DFT results

Calculations on V4OF11 in C2, No. 5 with r2SCAN+U yield a Curie Weiss temperature of 368 K.
Calculations on Ag on Au's site in AgAuCl4 in C2/c with DD-RSH-CAM (remark: further charges may be stable) yield a transition level above valence band (0/-1) of 1.76 eV and a transition level below conduction band (0/-1) of 1.14 eV.
Calculations on SrAg6Sn6 in Immm, No. 71 with r²SCAN yield a formation energy of -0.07 eV per atom.
With r2SCAN+U, we obtain for Na3Cu2FeO6 in C2/m, No. 12 a density of 4.57 g/cm³ and an energy above competing phases of 58 meV/atom.
With r2SCAN+rVV10, we obtain for RbTl3Br6 in P21/c an energy above hull of 31 meV/atom, a cohesive energy of 2.69 eV/atom, a density of 5.61 g/cm³ and a formation energy with spin-orbit coupling of -0.968 eV/atom.
Calculations on Fm-3m RbCl(100) on R-3m AgScO2(01-12) with r2SCAN+rVV10 with HSE06 band edges yield a valence offset (film less substrate) of -1.72 eV and a conduction offset (film less substrate) of 1.05 eV.
With mBJ, we obtain for AlGaN2 in P3m1 (at 3 GPa) an electron effective mass of 0.29 electron masses.
Calculations on Ta2NbPt3 in Pmma, No. 51 with r²SCAN yield an interband ε2 (3 eV) of 14 and an interband ε2 (5 eV) of 13.
Experimentally, unstrained C5H13N3O3 (P-1) has a volume of 9.02 Å³/atom (120 K, diffraction). With r2SCAN+rVV10, we obtain for C5H13N3O3 in P-1 (+1% biaxial strain in the (001) plane) a volume of 8.7 Å³ per atom.
Calculations on Ti6RuZn5 in Cmmm, No. 65 with r²SCAN yield an interband ε2 (3 eV) of 13 and an interband ε2 (5 eV) of 6.0.
Calculations on Na vacancy in Na3NdSc2Te6 in C2/m (site 2a at 0 0 0) with HSE06 (remark: 4f levels left out) yield a transition level above valence band (0/-1) of 0.02 eV and a transition level below conduction band (0/-1) of 1.49 eV.
With r²SCAN, we obtain for S_As at the Al0.5Ga0.5As/GaAs(001) interface (1.56×10¹⁴ cm⁻²) a segregation energy (from the interior of GaAs) of -0.17 eV, a segregation energy (from the interior of Al0.5Ga0.5As) of 0.01 eV and a partition energy (inside Al0.5Ga0.5As less inside GaAs) of -0.18 eV.
With revTPSS, we obtain for BaScSi in P4/nmm, No. 129 a formation energy of -0.54 eV per atom.
Calculations on Ir7RhNi2 in P3m1, No. 156 (under uniaxial strain of -1.5% in the [0001] direction) with HSE06 yield a volume of 13.3 Å³ per atom.
With r²SCAN, we obtain for CuAu2Te4 in C2/m a states at the Fermi level per eV per atom of its element (Cu 3d) of 0.15, a states at the Fermi level per eV per atom of its element (Au 5d) of 0.19, a states at the Fermi level per eV per atom of its element (Te 5s) of 0.021 and a states at the Fermi level per eV per atom of its element (Te 5p) of 0.59.
Calculations on PdGa4Al in I4/mcm with r²SCAN yield a quadrupole coupling size (Ga) of 4.58 MHz, a highest NQR line (Ga) of 2.38 MHz, a field gradient Vzz (Al) of -3.83 ×10²¹ V/m², a field gradient's asymmetry (Al) of 0.00, a quadrupole coupling size (Al) of 13.6 MHz and a highest NQR line (Al) of 4.07 MHz.